r2SCAN shifted to the HSE06 gap run on Rb₂PdH₄ (P4₂/mnm) finished: direct-transition absorption onset at α = 1 × 10⁴ cm⁻¹ = 4.48 eV, calculated absorption edge offset above Eg = 0.15 eV, direct-transition absorption onset at α = 10 × 10⁴ cm⁻¹ = 4.69 eV, direct-transition absorption coefficient α(589 nm) = 0.00 per μm, ideal solar cell efficiency for a 0.5 μm thick absorber with direct absorption only = 0.0 %
r2SCAN+U+rVV10 run on KTlMnBr₄ (P2₁/m) finished: occupied Mn 3d band centre relative to the VBM = -2.81 eV, number of 4p electrons per bromine atom in filled states = 5.6, occupied Br 4p band centre relative to the VBM = -1.49 eV
DFT (r2SCAN) run on CdGa₄P₄S (R3m) finished: formation energy per atom = -0.56 eV/atom
DFT-PBEsol run on Li4LuSc3Te8 (C2/m) (remark: without LO-TO splitting) finished: highest-frequency Γ mode without LO–TO splitting = 321 1/cm
PET-OMat-S (machine-learned potential) run on NaAgZnSiTe₄ (I-4) finished: formation energy per atom = -0.35 eV/atom
PBEsol+DMFT run on L10 VRh finished: highest long-lived on-site d-electron moment in the paramagnetic (PM) phase = 0.392 μ_B, instantaneous d-shell moment (maximum over sites) = 1.922 μ_B, quasiparticle mass enhancement = 1.371
DFT (r2SCAN) run on YRhInGa₄ (P4/mmm) finished: reflectance trough wavelength = 450 nm, reflectivity at the dip wavelength = 49 %
r2SCAN+U run on LaMnGaO₅ (Pbam) finished: 11 component of the elastic stiffness tensor in Voigt notation = 240 GPa, 12 component of the elastic stiffness tensor in Voigt notation = 124 GPa, 13 component of the elastic stiffness tensor in Voigt notation = 124 GPa, 22 component of the elastic stiffness tensor in Voigt notation = 358 GPa, 23 component of the elastic stiffness tensor in Voigt notation = 110 GPa, 33 component of the elastic stiffness tensor in Voigt notation = 315 GPa
DFT (r2SCAN) run on half-Heusler TiCoAs (F-43m) finished: electron Fröhlich coupling constant = 0.597, electron polaron stabilization energy = 27 meV, electron effective mass including polaronic renormalisation = 2.8 mₑ, average longitudinal optical (LO) phonon energy = 45 meV
DFT (r2SCAN) run on CeWO₅ (C2/c) finished: number of 5d electrons per cerium atom in filled states = 1.3, occupied Ce 5d band centre relative to the VBM = -3.09 eV, number of 4f electrons per cerium atom in filled states = 0.9, occupied Ce 4f band centre relative to the VBM = -1.58 eV, number of 5d electrons per tungsten atom in filled states = 3.0, occupied W 5d band centre relative to the VBM = -4.40 eV
DFT (r2SCAN) run on Sr₃Ir₄Sn₄ (I-43m) finished: superconducting pairing gap = 0.38 meV, relative width of the superconducting gap distribution = 23 %, London penetration length = 120 nm, coherence length = 73 nm, γ (with electron-phonon mass enhancement) = 38 mJ/(K² mol of formula units), density of states at the Fermi level for both spins = 0.90 per eV per atom
DFT (r2SCAN) run on CuSnO(AsO₄) (C2/c) finished: ε″ (interband, 3 eV) = 1.2, ε″ (interband, 5 eV) = 1.7
hybrid DFT (HSE06) run on LiCaBiCl6 (P-31c) finished: calculated minimum direct band gap = 5.06 eV, calculated fundamental gap including spin–orbit effects = 3.89 eV, calculated minimum direct band gap with spin-orbit coupling = 3.92 eV
DFT (r2SCAN) run on LaCo3Si2 (Imma) finished: volume = 14.1 A^3/atom
r2SCAN with HSE06 band edges run on Sr₂O(CN₂) (R-3m), nitrogen on the oxygen site (N_O) finished: 300 K emission peak width (FWHM) for capture of a CBM electron by the 0 charge state = 0.53 eV
r2SCAN+rVV10 run on Ba₃As₂O (Pbam), for T = 300 K finished: wavenumber below which modes carry 50% of the heat in a polycrystal with 100 nm grains = 52 1/cm, wavenumber below which modes carry 90% of the heat in a polycrystal with 100 nm grains = 339 1/cm
DFT (r2SCAN) run on Ni6CuB2 (Immm) finished: volume-normalised absorption cross-section of a small spherical particle in water over 400–700 nm = 17 μm²/μm³, volume-normalised absorption cross-section of a small spherical particle in water over 700–1350 nm = 3.9 μm²/μm³
r2SCAN+U+rVV10 run on RbLaCo₂Cl₈ (R-3) finished: energy above the convex hull = 94 meV atom⁻¹, density = 3.15 g/cm^3
DFT (r2SCAN) run on MgRh₄Zn₂Ge (P4/mmm) finished: critical temperature for superconductivity with Coulomb parameter μ* = 0.10 = 0.00 K, critical temperature for superconductivity with Coulomb parameter μ* = 0.16 = 0.00 K
DFT (r2SCAN) run on Na₂CaPaF₈ (I-4m2) finished: formation energy per atom = -3.81 eV/atom
MACE-MPA-0+D3(BJ) (machine-learned potential) run on CuAlS2 (Pm), at 0.5 GPa finished: volume = 17.6 A^3/atom; vs experimental value: CuAlS2 (I-42d) at ambient pressure: volume 18.57 Å³/atom (diffraction)
r2SCAN+rVV10 run on As2S5 (Fdd2) finished: electron band mass = 0.96 mₑ
DFT (r2SCAN) run on KSbF5 (Cm), 121Sb Mössbauer spectrum finished: average isomer shift relative to InSb = 3.08 mm/s
DFT (r2SCAN) run on CoRh₄Al₅ (P4/m) finished: room-temperature resistivity = 5.5 μΩ-cm